With r²SCAN, we obtain for a B–Si defect pair (B_Al–Si_Al) in AlN a binding energy (positive if they attract) (B_Al(+1) + Si_Al(+1) → B_Al–Si_Al(+2)) of -0.32 eV, a binding energy (positive if they attract) (B_Al(0) + Si_Al(+1) → B_Al–Si_Al(+1)) of 0.05 eV and a binding energy (positive if they attract) (B_Al(0) + Si_Al(-1) → B_Al–Si_Al(-1)) of 1.00 eV.
Calculations on BaGa2Pd2 in I4/mmm, no. 139 with r²SCAN yield a mean Bader basin volume (Ba) of 26.6 Å³, a mean Bader basin volume (Pd) of 22.3 Å³ and a mean Bader basin volume (Ga) of 19.7 Å³.
With r2SCAN with HSE06 band edges, we obtain for the Ga2AsSb(001)/HfSi interface (remark: this method failed a lab check: a barrier's change between two contacts on one III–V crystal; this method failed a lab check: a barrier's change between two nitrides or other such compounds on Si or Ge) an electron barrier of 0.10 eV and a hole barrier of 0.31 eV.
With GAM, we obtain for MoNi3 in Pmmm a volume of 12 Å³ per atom. Experiment gives MoNi3 (Pmmn) a volume of 11.90 Å³/atom (diffraction).
With r²SCAN, we obtain for Ca2InN in Cmcm (remark: without LO-TO splitting) a highest zone-center phonon frequency of 484 cm⁻¹.
Calculations on NbNi5Sn5Ti4 in R3m, no. 160 with r²SCAN (remark: metallic, and in good metals electrons carry most of the heat) yield a bulk over shear modulus of 1.85, a longitudinal sound speed of 5.68 km/s, a transverse sound speed of 3.18 km/s, a mean sound speed of 3.54 km/s, a Debye temperature of 408 K and a minimum lattice thermal conductivity of 1.0 W/(m K).
With r2SCAN with HSE06 band edges, we obtain for S on the Zn site (S_Zn) in 4H-SZn in P6_3mc, no. 186 (on the 2b lattice site, (x, y, z) = (1/3, 2/3, 0.25)) a transition level above valence band (+2/+1) of 0.17 eV, a transition level below conduction band (+2/+1) of 3.24 eV, a transition level above valence band (+1/0) of 0.67 eV, a transition level below conduction band (+1/0) of 2.74 eV, a transition level above valence band (0/-1) of 1.96 eV and a transition level below conduction band (0/-1) of 1.45 eV.
Calculations on Se on the O site (Se_O) in Bi2O2Se3Sr2 in C2/m, no. 12 (growth conditions most conducive to defect formation) with r2SCAN with HSE06 band edges (remark: further charges may be stable) yield a formation energy with Fermi level at valence band top (charge +2) of 2.29 eV, a formation energy with Fermi level at valence band top (charge +1) of 1.78 eV, a formation energy with Fermi level at valence band top (charge 0) of 1.83 eV and a formation energy with Fermi level at valence band top (charge -2) of 4.81 eV.
With HSE, we obtain for GdCrCl6 in C2 a sizes of the largest moments within atomic spheres (Gd) of 6.96 μB and a sizes of the largest moments within atomic spheres (Cr) of 2.76 μB.
With TPSS, we obtain for Se6SnTi2 in P-31m, no. 162 a calculated band gap of 0.0 eV.
Calculations on RhPtZn2 in Fm-3m with r²SCAN yield a mean Bader basin volume (Rh) of 15.9 Å³, a mean Bader basin volume (Pt) of 18.5 Å³ and a mean Bader basin volume (Zn) of 10.1 Å³.
With r2SCAN+rVV10, we obtain for Mg2GeS4 in Pnma a density of 2.92 g/cm³, an energy above competing phases of -39 meV/atom and a cohesive energy of 4.03 eV/atom.
Calculations on Lu3N2 in P-3m1, no. 164 with r2SCAN+SOC yield a volume of 16 Å³ per atom.
Calculations on half-Heusler BiPtY with r2SCAN+rVV10 yield a formation energy of -1.2 eV per atom.
With HSE, we obtain for CuIn3Pd2 in P-3m1, no. 164 a lowest optical phonon at the zone centre (negative if imaginary) of 61.50 cm⁻¹.
With r²SCAN, we obtain for SiYAlOx glass (Si:Y:Al = 38:37:25) (remark: a learned potential made the glass) a static dielectric constant of 9.74.
With HSE, we obtain for a Zr–H defect pair (Zr_Hf–H_i) in monoclinic HfO2 a binding energy (positive if they attract) (Zr_Hf(0) + H_i(+1) → Zr_Hf–H_i(+1)) of 0.00 eV and a binding energy (positive if they attract) (Zr_Hf(0) + H_i(-1) → Zr_Hf–H_i(-1)) of 0.07 eV.
With r²SCAN, we obtain for AlGaMgS4 in I-4, no. 82 a mean Bader basin volume (Mg) of 6.4 Å³, a mean Bader basin volume (Ga) of 12.5 Å³, a mean Bader basin volume (Al) of 5.2 Å³ and a mean Bader basin volume (S) of 32.7 Å³.
With HSE, we obtain for Cl6CsPbRh in P312, no. 149 a calculated band gap of 3.0 eV.
With GGA-PBEsol, we obtain for CaNi4P2Si in P4/mmm, no. 123 a formation energy of -0.8 eV per atom.
With DD-RSH-CAM, we obtain for a F atom occupying an O lattice site (F_O) in BiCu2LaO2S2 in P4mm, no. 99 (remark: further charges may be stable) a transition level above valence band (+1/0) of 1.76 eV and a transition level below conduction band (+1/0) of 0.00 eV.
Calculations on CaCuGe3Sr in Fmmm, no. 69 with r²SCAN yield a nearest neighbours (Cu–Ge) of 2.34 Å, a nearest neighbours (Ca–Ge) of 3.27 Å and a nearest neighbours (Sr–Ge) of 3.29 Å.
Calculations on TiV2NiSi2 in R-3m (-4.5% biaxial strain in the (0001) plane, other dimensions held) with r²SCAN (remark: doubtful: the average over energy may be far from the value at the Fermi level itself, and can even change the other way) yield a density of states within about 0.2 eV of the Fermi level of 0.783 states/eV per atom.
Calculations on In4S3 in Pnnm, no. 58 (temperature: 600, bands: hse06, carriers: holes, doping: 19) with AMSET without the carriers' screening of phonons (r2SCAN's bands fitted to HSE06's, with spin-orbit coupling) yield a Seebeck coefficient with 10¹⁹ holes per cm³ at 600 K by AMSET of 373 μV/K, a peak power factor with holes at 600 K by AMSET of 4.6 μW/(cm K²), a peak power factor with holes at 600 K by AMSET along the best axis of 5.8 μW/(cm K²), a ratio of the best axis's peak power factor with holes at 600 K by AMSET to the worst axis's at that doping of 1.8 and a peak figure of merit with holes at 600 K for an assumed lattice of 0.25.